First-principles data

Within PET-MAD-S 1.6 (machine-learned potential), hexagonal niobium diboride (under uniaxial strain of -1% in the [11-20] direction) is found to have a cell volume per atom of 9.3 Å³/atom.
rock-salt yttrium(III) nitride was studied in r2SCAN+rVV10, where its cell volume per atom equals 14.6 Å³/atom. Experimentally, it has a volume of 14.50 Å³/atom (diffraction).
Within r2SCAN+U, potassium chromate(V) [I-42m] is found to have a cell volume per atom of 18.2 Å³/atom.
Within DFT (r2SCAN), HfV<sub>2</sub>N<sub>3</sub> [P-3m1] is found to have a cell volume per atom of 9.7 Å³/atom.